Calculated properties

r²SCAN predicts that CrGe (#198) has a compression modulus of 75 GPa.

r²SCAN gives Sc5Zr4N10 (#2) a compression modulus of 209 GPa.

r²SCAN predicts that Pd3CuGa4 (#146) has a compression modulus of 142 GPa.

r2SCAN+rVV10 predicts that TeCl (C2/m) has a compression modulus of 19 GPa.

r²SCAN gives FeRuRh2 (#123) a compression modulus of 256 GPa.

GGA-PBEsol predicts that CdHg2ZnS4 (#121) has a compression modulus of 65 GPa.

r²SCAN predicts that Cu2MgSiSe4 (#31) has a compression modulus of 65 GPa.

r²SCAN predicts that Ba5AuZn4 (#123) has a compression modulus of 25 GPa.

r²SCAN predicts that Sc5Cu4Ag (#123) has a compression modulus of 95 GPa.

r²SCAN gives CaUMo4O16 (P2/c) a compression modulus of 82 GPa.

r2SCAN+U predicts that Mg(IO3)2 (#4) has a compression modulus of 34 GPa. In the lab, Mg(IO3)2 (P21) shows a bulk modulus of 22.2 GPa (powder, high-pressure XRD).

r²SCAN gives Zr3Fe4Si4 (Immm) a compression modulus of 152 GPa.

r2SCAN+rVV10 gives HfSnTe4 (Cmc21) a compression modulus of 26 GPa.

r²SCAN gives BaAl2 (P4/nmm) a compression modulus of 26 GPa.

r²SCAN predicts that Ni7PdS16 (#148) has a compression modulus of 93 GPa.

r2SCAN+rVV10 predicts that CsCuSe4 (#19) has a compression modulus of 19 GPa.